compound & space group & system & functional & remark & result & measured \\
\hline
NbCuCs2Se4 & Fddd & - & r2SCAN+rVV10 & - & mean atoms-in-molecules (AIM) basin volume for Cs 38.9 Å³; mean atoms-in-molecules (AIM) basin volume for Cu 15.0 Å³; mean atoms-in-molecules (AIM) basin volume for Nb 15.4 Å³; mean atoms-in-molecules (AIM) basin volume for Se 38.8 Å³ & - \\
CrBiCa2O6 & P21/m & - & r2SCAN+U & - & Ca rms displacement from equilibrium along a, ⟨u_a²⟩^(1/2), at 298 K 0.085 Å; root-mean-square displacement of calcium atoms along b at 298 K 0.089 Å; u_rms of Ca along c at 298 K 0.077 Å; Bi rms displacement from equilibrium along a, ⟨u_a²⟩^(1/2), at 298 K 0.057 Å; root-mean-square displacement of bismuth atoms along b at 298 K 0.053 Å; u_rms of Bi along c at 298 K 0.054 Å & - \\
BiSnY & Cmcm & - & r2SCAN+rVV10 & - & yttrium 4d density of states at the Fermi energy per eV per yttrium atom 0.40; tin 5s density of states at the Fermi energy per eV per tin atom 0.018; tin 5p density of states at the Fermi energy per eV per tin atom 0.20; bismuth 6s density of states at the Fermi energy per eV per bismuth atom 0.041; bismuth 6p density of states at the Fermi energy per eV per bismuth atom 0.30 & - \\
Ni2AuAg & Fm-3m & on the lattice of Ni2AuSn & BEEF-vdW & - & lowest q = 0 optical phonon frequency ν_opt (minus sign if imaginary) 111.6 cm⁻¹ & - \\
Bi2CoTiO6 & R3 & - & r2SCAN+U & - & average electron effective mass 1.50 mₑ & - \\
C15b SnCu4Mg & - & -1% biaxial strain in the (001) plane & PBEsol & without LO-TO splitting & top zone-centre optical mode 325 cm⁻¹ & - \\
Sr3B2O6 & C2/m & - & r2SCAN shifted to the HSE06 gap & - & n∞ 1.71; high-frequency dielectric constant ε∞ 2.91; refractive index at 589 nm 1.72; double refraction at long wavelengths 0.061; Δn(589 nm) 0.063; Abbe number 60 & - \\
LiC & Cmcm & - & r2SCAN & - & bulk modulus B0 101 GPa & LiC (Immm): bulk modulus 39 GPa (powder, synchrotron XRD in a diamond anvil cell) \\